Simulation summary

- orthorhombic CuYBaTe$_2$S (space group No. 63): r²SCAN+rVV10 n(Ba 5p) per atom summed over filled states 6.0, VBM-referenced center of mass of the occupied Ba 5p partial DOS -13.37 eV, n(Y 4d) per atom summed over filled states 2.0, n(Cu 3d) per atom summed over filled states 9.8, VBM-referenced center of mass of the occupied Cu 3d partial DOS -2.05 eV, n(Te 5s) per atom summed over filled states 1.8
- orthorhombic MgSO$_4$ (magnesium sulfate) (space group No. 62), (100) facet, outermost layer a half-occupied layer of Mg, subsurface 3 O, from the bulk band edges: DFT-r2SCAN surface electron affinity χ 0.8 eV
- orthorhombic Ni$_2$O$_4$B (space group No. 62): r²SCAN+U ΔE$_f$ -1.7 eV/atom
- CaF2-type cobalt disilicide: r²SCAN+D3 ΔE$_f$ -0.5 eV/atom [measured: formation enthalpy -100 kJ/mol]
- tetragonal ordered CdSe$_{0.5}$Te$_{0.5}$ (space group No. 122): SevenNet-0+D3(BJ) (machine-learned potential) volume per atom 32 Å3/atom
- monoclinic ScCu$_2$Te$_3$ (space group No. 11): r²SCAN+rVV10 n(Cu 3d) per atom summed over filled states 9.7, centre of gravity of the occupied Cu 3d states with respect to the Fermi energy -2.80 eV, n(Sc 3d) per atom summed over filled states 1.9, centre of gravity of the occupied Sc 3d states with respect to the Fermi energy -2.05 eV, n(Te 5s) per atom summed over filled states 1.8, centre of gravity of the occupied Te 5s states with respect to the Fermi energy -10.99 eV
- orthorhombic SnAg$_2$TeSe$_2$ (space group No. 36), vacant silver site: DFT-HSE06 E(0/−1) - E$_{VBM}$ 0.07 eV, E$_{CBM}$ - E(0/−1) 0.68 eV
- rhombohedral ordered In$_{0.5}$Al$_{0.5}$Sb (space group No. 160), at a temperature of 600 K: r²SCAN+rVV10 cubic anharmonic force as a percentage of the harmonic force at classical thermal displacements 25, percent 4-phonon contribution to τ⁻¹ of heat-carrying phonons 29, percent of lattice heat conduction due to interband phonon tunneling 1
- rhombohedral YHoN$_2$ (space group No. 166): r²SCAN shifted to the HSE06 gap n(0) 2.94, high-frequency dielectric constant 8.66, 589 nm refractive index 3.02, optical birefringence (λ → ∞) 0.000, 589 nm birefringence 0.003, lowest photon energy with direct absorption coefficient α$_{dir}$ ≥ 1 μm⁻¹ 1.46 eV
- monoclinic InGaZnO$_4$ (IGZO) (space group No. 10), defect pair of a magnesium-for-zinc substitution and a vacant oxygen site, ordered alloy phase: DFT-HSE06 (remark: shallow levels aren't counted) highest stable q 2 e, q$_{min}$ (most negative stable charge) 0 e
- orthorhombic CuPtYCa (space group No. 38): DFT-r2SCAN DOS(E$_F$) 0.69 per eV per atom
- orthorhombic Al$_3$Ni$_5$ (space group No. 65), at a temperature of 600 K: DFT-r2SCAN heat-carrier mean free path (median) 13 nm, thermal-conductivity-weighted median phonon group velocity 3.6 km/s, thermal-conductivity-weighted median phonon lifetime 3.4 ps
- Y4Ir2Ag (space group R-3m): DFT-r2SCAN 450 nm reflectance 41 %, 550 nm reflectance 43 %, 633 nm reflectance 54 %, 650 nm reflectance 54 %
- orthorhombic TaRhO$_4$ (space group No. 65): DFT-r2SCAN main component V$_{zz}$ of the EFG tensor at Rh -2.17 ×10²¹ V/m², electric field gradient asymmetry η at the rhodium nucleus 1, main component V$_{zz}$ of the EFG tensor at Ta 24.9 ×10²¹ V/m², electric field gradient asymmetry η at the tantalum nucleus 0.92, magnitude of e²qQ/h at the Ta site 1912 MHz, highest Ta NQR frequency 372 MHz
- tetragonal Al$_5$CoY (space group No. 123), under uniaxial strain of +3% in the [100] direction, other dimensions fixed: MACE-MPA-0 (machine-learned potential) lowest optical-branch frequency at the BZ center (negative for an imaginary mode) 133.7 cm⁻¹
- Li2LaIrH8 (space group P-3): DFT-HSE06 calculated direct band gap 3.44 eV, calculated band gap including spin-orbit coupling 2.98 eV, calculated SOC-corrected minimum direct gap 3.36 eV
- monoclinic double perovskite strontium cobalt tungstate: r²SCAN+U volume per atom 12 Å3/atom [measured: volume 12.39 Å³/atom (diffraction)]
- cubic scandium oxide (space group No. 206), oxygen–scandium divacancy: DFT-r2SCAN (remark: the host may rearrange around v_O–v_Sc(+2)) metastable E(+2/+1) - E$_{VBM}$ 0.83 eV
- orthorhombic Ti$_2$NiO$_5$ (space group No. 63): GW (G0W0 from r²SCAN) calculated direct band gap 2.57 eV, calculated band gap including spin-orbit coupling 2.56 eV, quasi-particle pole strength at the valence band top 0.67, CBM quasiparticle weight Z 0.71
- orthorhombic Fe$_2$O$_5$P (space group No. 62): DFT-HSE06 calculated direct band gap 1.99 eV
- rock-salt strontium selenide: RPBE ΔE$_f$ -2.0 eV/atom [measured: formation enthalpy -385.8 kJ/mol (298 K)]
- tetragonal MgCa$_2$AsN (space group No. 123): DFT-r2SCAN (remark: has imaginary modes) wavenumber of the most imaginary phonon mode -94 cm⁻¹
- tetragonal BeCu$_2$SiSe$_4$ (space group No. 121), magnesium-for-copper substitution: r²SCAN with HSE06 band edges E(+1/0) - E$_{VBM}$ 1.65 eV, E$_{CBM}$ - E(+1/0) 0.05 eV, E(0/−1) - E$_{VBM}$ 1.66 eV, E$_{CBM}$ - E(0/−1) 0.04 eV
- rhombohedral ZnV$_2$N (space group No. 166): DFT (LDA) N(E) within ~0.2 eV of E$_F$ 0.630 states/eV per atom, average Fermi velocity 3.017 10⁵ m/s